First-principles data

r2SCAN predicts that YPd3 on O-terminated diamond(111) has an interface energy of -3.35 J/m².

r²SCAN+rVV10 gives Cs3AcTh2Te6 (space group C2/m) an electrons per atom (filled shells, Th 5f) of 0.5, a band centre from the Fermi level (filled shells, Th 5f) of -2.75 eV, an electrons per atom (filled shells, Te 5s) of 1.7, a band centre from the Fermi level (filled shells, Te 5s) of -11.96 eV, an electrons per atom (filled shells, Te 5p) of 4.6 and a band centre from the Fermi level (filled shells, Te 5p) of -3.47 eV.

HSE06 predicts that Eu6NpO12 (space group #148) has a theoretical least direct gap of 3.27 eV.

r2SCAN predicts that Ti5ZnSb3 (space group P63/mcm) has a bulk modulus of 125 GPa.

r2SCAN predicts that Ga7TcSi8O28 (space group #1) has an energy above competing phases of 70 meV/atom.

r²SCAN+U gives ordered Ba0.5Sr0.5CoO3 (space group #187) a mean Bader charge (Ba) of 1.63 e, a mean Bader charge (Sr) of 1.69 e, a mean Bader charge (Co) of 1.60 e and a mean Bader charge (O) of -1.09 e.

r2SCAN predicts that SrAuAl (space group P-6m2) has a colour CIELAB (L*) of 83, a colour CIELAB (a*) of 3, a colour CIELAB (b*) of 1 and a colour CIELAB (C*) of 3.

HSE06 gives Lu on Hf's site in amorphous HfAl2O5 (remark: this method failed its lab check; a learned potential made the glass) a standard deviation over sites of the transition level above valence band (0/-1) of 0.28 eV.

r2SCAN gives Ti3Pt4Al (space group Pmma) a mean Bader charge (Ti) of 1.46 e, a mean Bader charge (Pt) of -1.56 e and a mean Bader charge (Al) of 1.85 e.

r²SCAN + SOC gives K2CdZr(C2O4)4·8H2O (space group #82) a valence spin splitting of 0.00 meV and a conduction spin splitting of 0.00 meV.

r2SCAN predicts that VWN3 (space group P21/c) has a volume of 9.8 Å³/atom.

r2SCAN gives Nb3VAs4Te4 (space group #5) (at 6 GPa) a longest distance from V to its first shell of neighbours of 3.050 Å and a change in volume of -6.202 %.

r²SCAN+U predicts that Al2MoF9 (space group #164) has a Curie Weiss temperature of -4.7 K.

PET-OMAD-S (machine-learned potential) predicts that LaRh2Si2N (space group #139) has a bulk modulus of 172 GPa.

r2SCAN predicts that Y4O (space group Pm-3m) has a log moment slope with log volume of 1.45 and a hydrostatic bulk modulus of 57.7 GPa.

r²SCAN+rVV10 predicts that TiSe5 (space group Cmcm) (at 600 K) has a median speed (heat carriers along the best direction) of 1.7 km/s and a median lifetime (heat carriers along the best direction) of 3.6 ps.

r2SCAN gives EuCu2Ge2 (space group #139) a bulk modulus of 89 GPa.

r²SCAN+rVV10 predicts that a KPrS2(0001)/LuVO4(100) stack has a work of separation of 0.30 J/m², a shortest distance across of 2.74 Å and an interface dipole of -2.62 eV.

r2SCAN predicts that BaSr2WO6 (space group #14) (remark: has imaginary modes; without LO-TO splitting) has a top optical phonon of 785 cm-1.

r²SCAN+rVV10 gives Ga5BiP4 (space group #31) an energy of formation of -0.38 eV/atom.

When unstrained Na4MgSi2Se6 (C2) is measured, the band gap is 2.85 eV (UV-vis-NIR diffuse reflectance). LAK predicts that Na4MgSi2Se6 (space group #5) (-2% uniaxial strain along [100]) has a theoretical smallest direct gap of 3.578 eV.

r2SCAN predicts that metavariscite-type InPO4·2H2O has a bulk over shear modulus of 1.93, a longitudinal sound speed of 5.40 km/s, a transverse sound speed of 2.99 km/s, a mean sound speed of 3.33 km/s, a Debye temperature of 456 K and a minimum lattice thermal conductivity of 1.3 W/(m K).

r2SCAN predicts that L11 PtCu has a reflectance (450 nm) of 60 %, a reflectance (550 nm) of 64 %, a reflectance (633 nm) of 67 % and a reflectance (650 nm) of 68 %.

GW (G0W0@HSE06) gives Sr2Ca2Bi2S (space group I4/mmm) (-4.5% uniaxial strain along [001]) a theoretical smallest direct gap of 1.229 eV.

r2SCAN gives Mn2Fe3Al3 (space group Immm) an energy of formation of -0.19 eV/atom.

PBEsol gives CaMg6Lu (space group #187) a lowest optical phonon at the zone centre (negative if imaginary) of 60.71 cm⁻¹.

r2SCAN gives ordered La3In0.8Ga0.2 (space group #123) an energy of formation of -0.37 eV/atom.

r²SCAN+D3(BJ) predicts that an ultrathin sheet of In2Te5(II) (3 layers) (remark: doubtful: the cells may differ in a second way, such as a distortion that only some of them made, so their differences needn't come from the stated change) has a cleavage energy of 0.31 J/m2.

HSE06 gives InSb(110)/HgCdTe2(100) [zincblende (110)], coincidence cell 4 (remark: this method missed its lab check) a valence offset (film less substrate) of 0.53 eV and a conduction offset (film less substrate) of 0.16 eV.

r2SCAN predicts that cubic perovskite SrTaO3 (space group #221) has a bulk modulus of 201 GPa.

r2SCAN gives K3GdV2O8 (space group #11) a rms displacement along one axis at 298 K (K) of 0.136 Å, a rms displacement along one axis at 298 K (Gd) of 0.089 Å, a rms displacement along one axis at 298 K (V) of 0.084 Å and a rms displacement along one axis at 298 K (O) of 0.133 Å.

r²SCAN+U predicts that NH4NiGa2(PO4)3·2H2O (space group #15) has an energy above hull of 0.0 meV/atom and a density of 3.13 g/cm³.